Simulation summary

r2SCAN gives hexagonal Zr$_{10}$Si$_{3}$Sb$_{3}$H (space group P$\bar{6}$2m, no. 189) (no spin) an average volume per atom of 19.8 Å³ per atom. r2SCAN gives monoclinic TaTi$_{3}$P$_{4}$ (space group C2, no. 5) (at 8 GPa) an average volume per atom of 14.9 Å³ per atom. TM predicts that tetragonal RbMgNaTe$_{2}$ (space group I$\bar{4}$m2, no. 119) has an average volume per atom of 33.6 Å³ per atom. r2SCAN predicts that tetragonal Ta$_{2}$Ni$_{9}$Be (space group P4/mmm, no. 123) has an average volume per atom of 11.3 Å³ per atom. r2SCAN predicts that orthorhombic RuIrO$_{4}$ (space group Cmmm, no. 65) has an average volume per atom of 10.6 Å³ per atom. LDA predicts that Mo2IrRh (space group P4/mmm) has an average volume per atom of 14.2 Å³ per atom. r2SCAN+U predicts that monoclinic TlIn$_{2}$PuCl$_{6}$ (space group P2$_{1}$/c, no. 14) has an average volume per atom of 32.6 Å³ per atom. PET-MAD-S 1.6 (machine-learned potential) gives monoclinic ordered Al$_{2}$As$_{0.5}$Sb$_{0.5}$Bi (space group P2/m, no. 10) an average volume per atom of 23.4 Å³ per atom. r2SCAN+D4 gives tetragonal LGSe (LiGaSe$_{2}$) (space group P$\bar{4}$m2, no. 115) an average volume per atom of 22.7 Å³ per atom. In the lab, LiGaSe2 (Pna21) shows a volume of 22.98 Å³/atom (diffraction). PBEsol predicts that β-WSnO$_{4}$ has an average volume per atom of 16.3 Å³ per atom. Experiment gives WSnO4 (Pnna) a volume of 13.65 Å³/atom (diffraction). vdW-DF-cx predicts that CaTa4O11 (space group P6322) has an average volume per atom of 12.9 Å³ per atom. When CaTa4O11 (P6322) is measured, the volume is 12.84 Å³/atom (diffraction). RPBE gives hexagonal Hg$_{3}$AsS$_{4}$Cl (space group P6$_{3}$mc, no. 186) (remark: it relaxed far from the starting structure) an average volume per atom of 35.7 Å³ per atom.